DFT results

When Ru<sub>5</sub>Ta<sub>7</sub> (space group P-3m1, no. 164) is calculated with r²SCAN (remark: the magnetic order is undecided), the largest atomic magnetic moment is 0.37 μ_B, the magnetic polarization J is 0.05 T, the abs((N_↑ − N_↓)/(N_↑ + N_↓)) at E<sub>F</sub> is 40 % and the magnetic energy difference ΔE = E<sub>other</sub> − E<sub>FM</sub> (lowest-energy other order) is 2 meV per magnetic atom.
We ran r²SCAN on GaTi<sub>4</sub>C<sub>5</sub> (space group P3m1, no. 156) (remark: the magnetic order is undecided) and found that its largest atomic magnetic moment is 0.22 μ_B, its magnetic polarization J is 0.06 T, its abs((N_↑ − N_↓)/(N_↑ + N_↓)) at E<sub>F</sub> is 37 % and its magnetic energy difference ΔE = E<sub>other</sub> − E<sub>FM</sub> (lowest-energy other order) is 0.0 meV per magnetic atom.
When La<sub>2</sub>Ca<sub>3</sub>Sb<sub>3</sub>O<sub>14</sub> (space group C2/m, no. 12) is calculated with r²SCAN (remark: the magnetic order is undecided), the largest atomic magnetic moment is 0.20 μ_B, the magnetic polarization J is 0.04 T and the magnetic energy difference ΔE = E<sub>other</sub> − E<sub>FM</sub> (lowest-energy other order) is 1 meV per magnetic atom.
We ran r²SCAN on CrInCdS<sub>4</sub> (space group Imma, no. 74) and found that its largest atomic magnetic moment is 2.79 μ_B, its magnetic polarization J is 0.00 T and its magnetic energy difference ΔE = E<sub>other</sub> − E<sub>FM</sub> (lowest-energy other order) is -9 meV per magnetic atom.
When Mn2ZnGa (space group P4/mmm) is calculated with revTPSS, the largest atomic magnetic moment is 2.67 μ_B, the magnetic polarization J is 1.21 T, the abs((N_↑ − N_↓)/(N_↑ + N_↓)) at E<sub>F</sub> is 36 % and the magnetic energy difference ΔE = E<sub>other</sub> − E<sub>FM</sub> (lowest-energy other order) is 66 meV per magnetic atom.
When Cu<sub>7</sub>O<sub>3</sub> (space group C2/c, no. 15) is calculated with r²SCAN (remark: the magnetic order is undecided), the largest atomic magnetic moment is 0.58 μ_B, the magnetic polarization J is 0.01 T, the abs((N_↑ − N_↓)/(N_↑ + N_↓)) at E<sub>F</sub> is 14 % and the magnetic energy difference ΔE = E<sub>other</sub> − E<sub>FM</sub> (lowest-energy other order) is -44 meV per magnetic atom.
When Co<sub>24</sub>CsGe<sub>26</sub> (space group Pm, no. 6) is calculated with r²SCAN (remark: the magnetic order is undecided), the largest atomic magnetic moment is 1.17 μ_B, the magnetic polarization J is 0.04 T and the abs((N_↑ − N_↓)/(N_↑ + N_↓)) at E<sub>F</sub> is 78 %.
We ran r²SCAN on ZnSc9N10 (space group P4/m) (remark: the magnetic order is undecided) and found that its largest atomic magnetic moment is 0.17 μ_B, its magnetic polarization J is 0.03 T and its abs((N_↑ − N_↓)/(N_↑ + N_↓)) at E<sub>F</sub> is 36 %.
When V<sub>2</sub>Cu<sub>5</sub>O<sub>10</sub> (space group P2<sub>1</sub>/c, no. 14) is calculated with r2SCAN+U, the largest atomic magnetic moment is 0.65 μ_B, the magnetic polarization J is 0.00 T and the magnetic energy difference ΔE = E<sub>other</sub> − E<sub>FM</sub> (lowest-energy other order) is -16 meV per magnetic atom.
We ran r²SCAN on Fe<sub>4</sub>YGe<sub>2</sub> (space group Pnnm, no. 58) and found that its largest atomic magnetic moment is 2.71 μ_B, its magnetic polarization J is 1.08 T, its abs((N_↑ − N_↓)/(N_↑ + N_↓)) at E<sub>F</sub> is 13 % and its magnetic energy difference ΔE = E<sub>other</sub> − E<sub>FM</sub> (lowest-energy other order) is 17 meV per magnetic atom. As measured, it has an ordered moment of 0.63 μB (polycrystal, for Fe, 1.5 K, neutron powder diffraction).
When Mn<sub>2</sub>Sc (space group Cmcm, no. 63) is calculated with r²SCAN, the largest atomic magnetic moment is 3.57 μ_B, the magnetic polarization J is 0.00 T and the abs((N_↑ − N_↓)/(N_↑ + N_↓)) at E<sub>F</sub> is 0.00 %.
When Fe<sub>4</sub>Ba<sub>4</sub>O<sub>11</sub> (space group P1, no. 1) is calculated with r2SCAN+U, the largest atomic magnetic moment is 3.86 μ_B, the magnetic polarization J is 0.12 T and the magnetic energy difference ΔE = E<sub>other</sub> − E<sub>FM</sub> (lowest-energy other order) is -94 meV per magnetic atom.